First-principles data

Crystal  Symmetry  Functional  Result  observed
rhombohedral Mn₃PdO₈  No. 166  r²SCAN + spin-orbit coupling  magnetocrystalline anisotropy constant 0.55 MJ/m³; magnetocrystalline anisotropy energy 0.15 meV per magnetic atom; magnetocrystalline anisotropy field μ₀H_A 1.7 T; hardness parameter κ 1.02; theoretical maximum energy product 132 kJ/m³; spin magnetization μ₀M 0.82 T  -
YFeNi4  Cmmm  r²SCAN + spin-orbit coupling  magnetocrystalline anisotropy constant 0.39 MJ/m³; magnetocrystalline anisotropy energy 0.067 meV per magnetic atom; magnetocrystalline anisotropy field μ₀H_A 1.6 T; hardness parameter κ 1.11; theoretical maximum energy product 80 kJ/m³; spin magnetization μ₀M 0.63 T  YFeNi4 (alloy, P6/mmm): saturation moment per atom = 0.6667 μB (4 K, magnetometry up to 21 kOe)
La2FeRu3  R-3m  r²SCAN + spin-orbit coupling  magnetocrystalline anisotropy constant 0.44 MJ/m³; magnetocrystalline anisotropy energy 0.31 meV per magnetic atom; spin magnetization μ₀M 0.40 T  -
tetragonal CrRhPt₁₄  No. 123  r²SCAN + spin-orbit coupling  magnetocrystalline anisotropy constant -0.20 MJ/m³; magnetocrystalline anisotropy energy -0.31 meV per magnetic atom  -